crystal & symmetry & system & method & remark & result & experiment \\
\hline
LuAl2B6 & P6/mmm & - & r2SCAN & - & width of the energy window where the principal components of Re ε differ in sign 0.00 eV; C* (CIE L*C*h) 17; color coordinate L* 70; CIELAB a* 7; CIELAB yellow-blue coordinate b* 15; smallest eigenvalue of the plasma frequency tensor 5.71 eV & - \\
Ba2Be3O5 & P-3c1 & - & r2SCAN & - & volumetric mass density 4.62 g/cc; energy above the convex hull of competing phases 15 meV per atom; cohesive energy 5.88 eV/atom & - \\
hexagonal WC & - & (10-10) biaxial strain, ε = +0.75% & PBEsol & - & c 2.850 Å; volumetric mass density 15.64 g/cc; average nearest-neighbor distance 2.195 Å; minimum distance from C to its nearest neighbors 2.195 Å; maximum first-shell bond length around carbon 2.202 Å; εzz (z normal to the (10-10) plane) -0.460 % & unstrained WC (P-6m2): density = 15.8 g/cm³ (ceramic, sintered); unstrained WC (hexagonal, P-6m2): a = 2.9, c = 2.8 Å \\
LaOsI & R-3m & - & r2SCAN+rVV10 & - & volumetric mass density 7.96 g/cc; energy above the convex hull of competing phases 58 meV per atom; cohesive energy 5.66 eV/atom; N(EF) 0.43 per eV per atom & - \\
KCr4S8 & P-6m2 & - & PBEsol & - & volumetric mass density 3.16 g/cc & - \\
BaPtBi & P-6m2 & wavelength: 633, thickness: 10 & PBEsol & - & CIELAB yellow-blue coordinate b* 14; C* (CIE L*C*h) 15; α_sol (flat surface) 53 %; luminous transmittance in daylight (10 nm film) 48 %; width of the energy window where the principal components of Re ε differ in sign 0.00 eV; polarization-dependent reflectance difference (633 nm) 31 points & - \\
Zn2STe & P3m1 & (0001) plane strained biaxially by +3%, remaining dimensions unchanged & Stillinger-Weber (force field) & - & E(ε) − E(0) 29.90 meV per atom; mean in-plane stress (negative in compression) 5.847 GPa & - \\
CdI2-type PdTe2 & - & - & PBEsol & - & lowest optical-branch frequency at the BZ center (negative for an imaginary mode) 76.13 1/cm; 300 K lattice-scattering resistivity in the basal plane 16.68 uOhm cm; ρph(300 K) along c 20.40 uOhm cm; electron-phonon coupling strength λ 0.534; 300 K electron mean free path 8.141 nm & resistivity = 44 μΩ cm (layered transition metal dichalcogenide, single crystal, in the basal plane, 295 K, four-point resistivity), resistivity = 60 μΩ cm (CdI2 type, ceramic, 300 K, electrical resistivity), electron–phonon coupling constant = 0.572 (by McMillan's formula, McMillan equation) \\
hexagonal close-packed Zr & - & uniaxial [11-20] strain of +2.4% & PW91 & - & electronic DOS in a window of about ±0.2 eV centered on the Fermi energy 1.056 states/eV per atom; E(ε) − E(0) 3.473 meV per atom; σ_uniaxial (tensile > 0) 1.799 GPa & - \\
Ga3AsP2 & P3m1 & - & r2SCAN & - & V/N 21 Å3/atom & - \\
AgBiTi2O6 & R3 & - & r2SCAN & - & volumetric mass density 7.07 g/cc; energy above the convex hull of competing phases 52 meV per atom; cohesive energy 5.47 eV/atom & - \\
CsMgBr3 & P63/mmc & - & HSE06 & - & calculated direct band gap 5.46 eV & - \\
LiCuSn & P63/mmc & wavelength: 250, thickness: 10 & PBEsol & - & CIELAB yellow-blue coordinate b* 2; C* (CIE L*C*h) 2; α_sol (flat surface) 27 %; luminous transmittance in daylight (10 nm film) 24 %; width of the energy window where the principal components of Re ε differ in sign 0.00 eV; polarization-dependent reflectance difference (250 nm) 8 points & - \\
UFeGa5 & P4/mmm & - & r2SCAN & - & magnetic moment per atom 0.0 μ_B/atom & - \\
BaI2F & P4/nmm & - & r2SCAN & - & smallest eigenvalue of the plasma frequency tensor 0.00 eV; α_sol (flat surface) 46 %; negative of the ratio of the real to the imaginary part of the permittivity at 633 nm 3.05; spectral reflectance at 633 nm 62 %; luminous transmittance in daylight (10 nm film) 97 % & - \\
SrCaCl3 & Cmmm & - & r2SCAN & - & E_f -2.4 eV/atom & - \\
HgF2 & P-62m & - & r2SCAN+D4 & - & E_f -1.6 eV/atom & HgF2 (cubic, Fm-3m): formation enthalpy = -421 kJ/mol \\
VC2 & P6/mmm & in the VB2 lattice & PBE & without LO-TO splitting & highest optical phonon frequency at Γ 387 1/cm & - \\
Ag2CO3 & P1 & pH: 7 & a Pourbaix diagram (r2SCAN+D4, with tabulated energies of ions and oxides) & - & Pourbaix decomposition energy at pH 7 and 1.23 V 0.12 eV/atom; mole fraction of constituent elements other than O and H leached or evolved as gas at 1.23 V, pH 7 100 %; volume ratio of oxygen-containing solid products to the parent phase at pH 7 and 1.23 V 0.0 & - \\
PdTeS & Cc & - & r2SCAN+rVV10 & - & calculated band gap Eg 0.1 eV & - \\
ZrCuGa2 & P4/mmm & - & r2SCAN & - & net transport spin polarization along the majority-spin direction 0.0 %; lowest intraband plasma frequency over all polarization directions 4.75 eV; plasma frequency maximized over polarization directions 5.58 eV; electron mean free path–resistivity product λρ_0 14.6 10⁻¹⁶ Ω m²; ρλ along the best axis 11.4 10⁻¹⁶ Ω m²; ρ0λ along the worst transport axis 17.0 10⁻¹⁶ Ω m² & - \\
CsAgF3 & I4/mcm & - & r2SCAN+rVV10 & - & magnetic moment per atom 0.0 μ_B/atom & - \\
beta-AgI & P63mc & at 2 GPa & r2SCAN & - & calculated band gap Eg 1.8 eV & AgI (wurtzite, P63mc) at ambient pressure: band gap = 2.8 eV (300 K) \\
CoMnN2 & R-3m & - & r2SCAN & - & calculated band gap Eg 0.0 eV & - \\